Simulation summary

[G₀W₀@PBE] orthorhombic Ta3N5, r²SCAN-relaxed geometry: computed E_g (direct) = 2.31 eV
[r²SCAN+SOC] ScAuAg (I4mm), -2% uniaxial strain along [110]: near-Fermi-level density of states (DOS, window half-width ≈ 0.2 eV) = 0.340 states/eV per atom, Fermi-surface average of v_F = 5.667 10⁵ m/s, strain energy E_s = 4.357 meV/atom, uniaxial stress (tension positive) = -3.835 GPa
[r2SCAN meta-GGA] UNpSbN2 (I4mm): U-6d N(E_F) per eV per U atom = 0.016, U-5f N(E_F) per eV per U atom = 0.16, Np-6d N(E_F) per eV per Np atom = 0.025, Np-5f N(E_F) per eV per Np atom = 0.17, Sb-5s N(E_F) per eV per Sb atom = 0.003, Sb-5p N(E_F) per eV per Sb atom = 0.083
[r2SCAN meta-GGA] Pd2Co6B (P4/mmm, #123): E_f = 0.11 eV atom⁻¹
[r2SCAN meta-GGA] GaPd2Sr2 (C2/c, #15): ρλ along the worst axis = 65.2 ×10⁻¹⁶ Ω m²
[r²SCAN+rVV10] ZrMo2(110)/Sb2S3(100), coincidence cell 2: closest atomic contact across the interface = 2.37 Å, interface dipole Δ = -0.505 eV
[HSE06 hybrid DFT] Ti3Ba4O10 (Fmm2, #42), titanium vacancy (V(Ti)), 8c position, (x, y, z) = (0, 0.14, 0.49) (remark: further charges may be stable): (+2/0) CTL above the VBM = 1.02 eV, (+2/0) CTL below the CBM = 2.82 eV, (0/-2) CTL above the VBM = 1.29 eV, (0/-2) CTL below the CBM = 2.55 eV, (-2/-4) CTL above the VBM = 1.55 eV, (-2/-4) CTL below the CBM = 2.29 eV
[r2SCAN meta-GGA] FeGe (Pnma): G-modulus = 70.1 GPa, Young modulus = 178 GPa, Poisson's ratio σ = 0.27, density = 7.72 g cm⁻³, bulk modulus = 131 GPa, universal anisotropy = 1.5; vs measured: FeGe (cubic B20, P213): bulk modulus = 130 GPa (295 K, high-pressure synchrotron powder diffraction)